Formula; Symmetry; System; Theory; Remark; Result; experiment
In4Pd2YBa; #38; -; r2SCAN; -; "perceptual lightness L* 79; redness (a*) 0.00; color parameter b* -1; CIELAB chroma 1"; -
Ba2Au6SiBi; #166; -; r2SCAN; -; "perceptual lightness L* 80; redness (a*) 0.00; color parameter b* 2; CIELAB chroma 2"; -
magnesium orthotitanate; #91; -; r2SCAN; -; bulk modulus K 160 GPa; Mg2TiO4 (cubic inverse spinel, Fd-3m): bulk modulus = 152 GPa (ultrasonic measurements)
ZnCo3C; #221; Co–Zn antisite pair, charge: 0; r2SCAN; -; ΔE for site exchange of a nearby atom pair 1.56 eV; -
NbHf3C4; #65; -; r2SCAN; -; "perceptual lightness L* 69; redness (a*) -3; color parameter b* -1; CIELAB chroma 3"; -
As2Se3(010) covered by MoSe2(0001); -; -; r2SCAN+rVV10 with HSE06 band edges; -; "hole barrier from MoSe2 into As2Se3 0.27 eV; electron barrier from As2Se3 into MoSe2 -0.29 eV"; -
Sc3YN2; P63/mmc; at 2 GPa; r2SCAN; -; electronic DOS in a window of about ±0.4 eV centered on the Fermi energy 0.710 states/eV per atom; -
Sn8Te7Se; R3m; -; r2SCAN+rVV10; -; "modulus of rigidity 25 GPa; Young modulus 60 GPa"; -
Y2Ni3Si2; C2/m; -; r2SCAN; -; "energy width ΔE of the hyperbolic window 0.00 eV; mean imaginary dielectric constant ε₂ due to interband transitions at wavelengths of 800 to 2500 nm 29"; -
Zr6PtN4; #63; -; r2SCAN; -; worst-axis resistivity scaling figure of merit ρ0 × λ 32.3 ×10⁻¹⁶ Ω m²; -
non-crystalline Nb-Ti-O (cation ratio Nb:Ti = 50:50); -; -; r2SCAN+rVV10; a learned potential made the glass; mass per unit volume 4.28 g/cm3; -
AlCuSSe; #24; +1% biaxial strain in the (010) plane; r2SCAN; -; mean atomic volume 20.0 Å³/atom; -
AlInMgS4; #91; temperature: 300; Boltzmann equation in the hybrid HSE06; -; "HSE06-BTE ⟨κl⟩ at 300 K 5.39 W/(m K); min. principal κL (300 K, BTE, HSE06) 5.34 W/(m K); ratio of κL along the most conductive direction to that along the least conductive at 300 K (Boltzmann transport, HSE06) 1.03; mean relative phonon linewidth at 300 K (BTE, HSE06) 1.87 %; κC/(κP + κC) at 300 K (phonon BTE, HSE06) 7.52 %"; -
NiHf6As2; #189; -; r2SCAN; metallic, and in good metals electrons carry most of the heat; "Pugh's ratio B/G 1.69; longitudinal wave speed cL 4.53 km s⁻¹; vt 2.61 km s⁻¹; vm 2.89 km s⁻¹; Debye temperature TD 325 K; minimum lattice thermal conductivity κ_min 0.77 W/(m K)"; -
Bi2CdSr; #139; positive charge carriers (holes); r2SCAN with spin–orbit coupling; The undoped crystal's own electrons and holes change the coefficient by 10 μV/K or more up to 10²⁰ per cm³ at 300 K, up to 10²¹ at 600 K and up to 10²¹ at 900 K, and the second set's often at heavier doping and lower temperature too. Those values, of which some even have their sign reversed, hang on the overlap, and on giving electrons and holes the same relaxation time. r2SCAN can close a real gap. HSE06 gives these bands no gap; "(S²σ/τ)_max at T = 300 K 15 ×10¹⁰ W/(m K² s); (S²σ/τ)_max at T = 600 K 2.8 ×10¹⁰ W/(m K² s)"; -
RuSnS; #14; -; r2SCAN; -; "modulus of rigidity 52.9 GPa; Young modulus 139 GPa; Poisson ratio (ν) 0.31; theoretical density 7.38 g/cm3; bulk modulus 122 GPa; universal anisotropy factor AU 0.56"; -